Calculated properties

## CsCl-type CdSc
PBEsol results
electron-phonon coupling constant λ: 0.263
electrons' mean free path at 300 K: 5.381 nm

## HfAlF7 (P21)
DD-r2SCANH with spin-orbit coupling results
excess of the least direct gap over the band gap by DD-r2SCANH: 0.00 eV

## AlScGe (Cmcm)
r2SCAN results
resistivity at 300 K: 21 μΩ cm

## Al3AuBa (I4mm)
PBE results
formation energy: -0.5 eV/atom

## ScCoF6 (P21/c)
r2SCAN+U results
formation energy: -3.2 eV/atom

## TiAuCsSe3 (Cmcm)
r2SCAN+rVV10 results
remark: the magnetic order is undecided
magnetic moment: 0.0 μB/atom

## Pt2ThB2C (I4/mmm)
r2SCAN results
formation energy: -0.7 eV/atom

## GaAlP2 (P3m1)
PBEsol results
bulk modulus: 86 GPa

## Nb2CS MAX phase (P63/mmc)
isotropic Eliashberg theory in PBEsol results
superconducting temperature by isotropic Eliashberg theory: 5.0 K
lab value: superconducting temperature = 5 K (C content x = 0.8-1)

## Pt2Ga3 (P-3m1)
WC results
density of states within about 0.2 eV of the Fermi level: 0.228 states/eV per atom

## rock-salt zirconium mononitride (Fm-3m), (001) in-plane biaxial strain of -2.25%
PBE results
volume: 12 Å³/atom
lab value: unstrained ZrN (Fm-3m): volume = 11.99 Å³/atom (diffraction)

## Ag2Te3 (C2), gap: HSE06, wavelength: 2000, thickness: 500
r2SCAN+rVV10 with independent particles and HSE06's gap, at long wavelengths results
long-wave refractive index by independent particles: 4.23
long-wave birefringence by independent particles: 1.802

## LuRbS2 (R-3m), at the lattice parameters of CsLuS2
revPBE+D3(BJ) results
theoretical smallest direct gap: 2.810 eV

## 2H-aluminium phosphide
r2SCAN results
electron effective mass: 0.32 m_e

## WSeTe (P-3m1), 2D slab, 2-layer slab
PBE+D3(BJ) results
cleavage energy: 0.6 J/m2

## NiIr3 (P-6m2)
PBEsol results
elastic Debye temperature: 368.1 K

## Mo2CSi (P-6m2)
PBEsol results
bulk modulus: 275 GPa

## Zn5SeS4 (Imm2)
HSE06 results
theoretical band gap: 2.9 eV

## Y3PbC (Pm-3m)
SCAN results
density of states within about 0.2 eV of the Fermi level: 0.436 states/eV per atom

## niobium tetratelluride (P4/mcc)
r2SCAN+rVV10 results
spin polarisation of the current, negative for the minority spin: 0.0 %
root-mean-square Fermi velocity: 4.66 10⁵ m/s
lowest plasma frequency of any direction: 1.90 eV
resistivity times mean free path: 42.5 10⁻¹⁶ Ω m²
resistivity times mean free path, along the best axis: 22.4 10⁻¹⁶ Ω m²
resistivity times mean free path, along the worst axis: 77.2 10⁻¹⁶ Ω m²

## ZrAsBr (Pmmn)
r2SCAN+D4, averaged at 300 K results
mean hole mass: 0.28 mₑ

## Sn2RuBr6 (R-3)
vdW-DF-cx results
density: 5.21 g/cm³

## Te (Pm-3m)
PBE results
density: 6.47 g/cm³
energy above competing phases: 45 meV/atom
lab value: Te (rhombic (as listed), metallic): density = 6.25 g/cm³

## GaYN2 (P3m1)
PBEsol results
remark: doubtful
mean electronic relative permittivity: 7.417
long-wavelength refractive index (mean over directions): 2.723